* CaLaCrO$_4$ (Aem2): r2SCAN meta-GGA largest atomic moment 2.27 μB, magnetisation 0.00 T, lead of parallel spins over the best other order -105 meV per magnetic atom
* GdGaH (Cmcm): r2SCAN meta-GGA largest atomic moment 6.92 μB, magnetisation 0.00 T, size of the spin polarisation at Fermi level 0.0 %, lead of parallel spins over the best other order -9 meV per magnetic atom
* SrMnSn (P4/nmm): r²SCAN+rVV10 largest atomic moment 4.20 μB, magnetisation 0.00 T, lead of parallel spins over the best other order -204 meV per magnetic atom
* MnCuAl$_2$ (I4/mmm): r2SCAN meta-GGA largest atomic moment 3.08 μB, magnetisation 0.00 T, size of the spin polarisation at Fermi level 0.0 %, lead of parallel spins over the best other order -165 meV per magnetic atom
* KCuGaF$_6$ (P$\bar{4}$2$_1$m): r²SCAN+rVV10 largest atomic moment 0.72 μB, magnetisation 0.00 T, lead of parallel spins over the best other order -120 meV per magnetic atom
* HfMnAs2 (P63mc): r2SCAN meta-GGA largest atomic moment 4.11 μB, magnetisation 0.00 T, size of the spin polarisation at Fermi level 0.0 %, lead of parallel spins over the best other order -32 meV per magnetic atom
* TiVF$_6$ (R$\bar{3}$): r²SCAN+U largest atomic moment 2.11 μB, magnetisation 0.32 T, lead of parallel spins over the best other order 8.5 meV per magnetic atom
* Rb$_4$RuO$_4$ (C2/m): r2SCAN meta-GGA (remark: the magnetic order is undecided) largest atomic moment 1.00 μB, magnetisation 0.00 T, lead of parallel spins over the best other order -1 meV per magnetic atom
* Mg$_4$Mn$_2$As$_2$Te$_3$ (R$\bar{3}$m): r²SCAN+rVV10 largest atomic moment 4.02 μB, magnetisation 0.00 T, lead of parallel spins over the best other order -323 meV per magnetic atom
* Ca2PbIrO6 (R3): r2SCAN meta-GGA (remark: the magnetic order is undecided) largest atomic moment 1.05 μB, magnetisation 0.00 T
* orthorhombic AgMnF₃ (No. 70): r²SCAN+U (remark: the magnetic order is undecided) largest atomic moment 4.26 μB, magnetisation 0.72 T, lead of parallel spins over the best other order 0.0 meV per magnetic atom
* Co$_3$Be$_4$P (R$\bar{3}$m): r2SCAN meta-GGA (remark: the magnetic order is undecided) largest atomic moment 0.53 μB, magnetisation 0.00 T, size of the spin polarisation at Fermi level 0.0 %, lead of parallel spins over the best other order -3 meV per magnetic atom
* Ti$_5$CrSb$_2$ (I4/mcm): r2SCAN meta-GGA largest atomic moment 2.08 μB, magnetisation 0.00 T, size of the spin polarisation at Fermi level 0.0 %, lead of parallel spins over the best other order -22 meV per magnetic atom
* EuTaO4 (I41/amd): r2SCAN meta-GGA (remark: the magnetic order is undecided) largest atomic moment 5.93 μB, magnetisation 0.77 T, lead of parallel spins over the best other order 0.2 meV per magnetic atom
* hexagonal EuAlO(BO₃) (No. 174): r2SCAN meta-GGA largest atomic moment 6.76 μB, magnetisation 1.03 T, lead of parallel spins over the best other order 1 meV per magnetic atom
* CeRuC2 (Amm2): r2SCAN meta-GGA largest atomic moment 0.44 μB, magnetisation 0.00 T, size of the spin polarisation at Fermi level 0.0 %, lead of parallel spins over the best other order -11.1 meV per magnetic atom
* Li$_2$Gd (Fd$\bar{3}$m): DFT (PBE) largest atomic moment 7.29 μB, magnetisation 0.00 T, size of the spin polarisation at Fermi level 0.0 %, lead of parallel spins over the best other order -66 meV per magnetic atom
* Fe3Ir3Ga2 (P4/mmm): r2SCAN meta-GGA largest atomic moment 3.17 μB, magnetisation 1.06 T, size of the spin polarisation at Fermi level 35 %, lead of parallel spins over the best other order 11 meV per magnetic atom
* Gd2Co7-type La$_2$Ni$_7$: r2SCAN meta-GGA (remark: the magnetic order is undecided) largest atomic moment 0.46 μB, magnetisation 0.12 T, size of the spin polarisation at Fermi level 42 %, lead of parallel spins over the best other order 1 meV per magnetic atom [experiment: La2Ni7 (P63/mmc): saturation moment per atom = 0.06778 μB (polycrystal, in a saturating field, 5 K, magnetisation to 9 T); La2Ni7 (hexagonal Ce2Ni7 type, P63/mmc): ordered moment = 0.12 μB (single crystal, for Ni, magnetization)]
* VFeC (P4/nmm): r2SCAN meta-GGA (remark: the magnetic order is undecided) largest atomic moment 2.58 μB, magnetisation 1.09 T, size of the spin polarisation at Fermi level 20 %, lead of parallel spins over the best other order 4 meV per magnetic atom
* PtAuF$_6$ (P$\bar{1}$): r2SCAN meta-GGA largest atomic moment 0.56 μB, magnetisation 0.00 T, lead of parallel spins over the best other order -1 meV per magnetic atom
* ScVNi$_2$H$_6$ (Amm2): r2SCAN meta-GGA largest atomic moment 1.31 μB, magnetisation 0.00 T, size of the spin polarisation at Fermi level 0.0 %, lead of parallel spins over the best other order -102 meV per magnetic atom
* rhombohedral manganese carbonate (R3): HSE06 hybrid DFT largest atomic moment 4.33 μB, magnetisation 0.00 T, lead of parallel spins over the best other order -12 meV per magnetic atom [experiment: MnCO3 (calcite, R-3c): ordered moment = 5 μB (for Mn)]
* SrLa$_2$Zn$_3$Sn$_3$ (P6$_3$/mcm): r2SCAN meta-GGA largest atomic moment 0.10 μB, magnetisation 0.04 T, size of the spin polarisation at Fermi level 25 %, lead of parallel spins over the best other order 3 meV per magnetic atom
* Rb$_2$NaAgF$_6$ (Fm$\bar{3}$m): r2SCAN meta-GGA largest atomic moment 0.96 μB, magnetisation 0.00 T, lead of parallel spins over the best other order -6 meV per magnetic atom
* MgMoF6 (R-3): r²SCAN+U (remark: the magnetic order is undecided) largest atomic moment 1.13 μB, magnetisation 0.22 T, lead of parallel spins over the best other order 0.0 meV per magnetic atom
* BaFe3Ge5 (P6/mmm): r2SCAN meta-GGA (remark: the magnetic order is undecided) largest atomic moment 2.55 μB, magnetisation 0.48 T, size of the spin polarisation at Fermi level 15 %, lead of parallel spins over the best other order 1.7 meV per magnetic atom
* NbMnSb2 (P-3m1): r²SCAN+rVV10 largest atomic moment 3.79 μB, magnetisation 0.52 T, size of the spin polarisation at Fermi level 36 %, lead of parallel spins over the best other order 46 meV per magnetic atom
* LaFePd$_4$ (Cmmm): DFT (PBE) largest atomic moment 3.11 μB, magnetisation 0.38 T, size of the spin polarisation at Fermi level 52 %, lead of parallel spins over the best other order 36 meV per magnetic atom
* CdI2-type iron diiodide: r²SCAN+rVV10 largest atomic moment 3.53 μB, magnetisation 0.00 T [experiment: ordered moment = 3.7 μB (CdI2 type, for Fe)]
* ScZr$_3$Co$_2$ (Cmme): r2SCAN meta-GGA largest atomic moment 0.90 μB, magnetisation 0.00 T, size of the spin polarisation at Fermi level 0.0 %
* Li4Co5O10 (C2/m): r²SCAN+U largest atomic moment 1.02 μB, magnetisation 0.00 T, lead of parallel spins over the best other order -15 meV per magnetic atom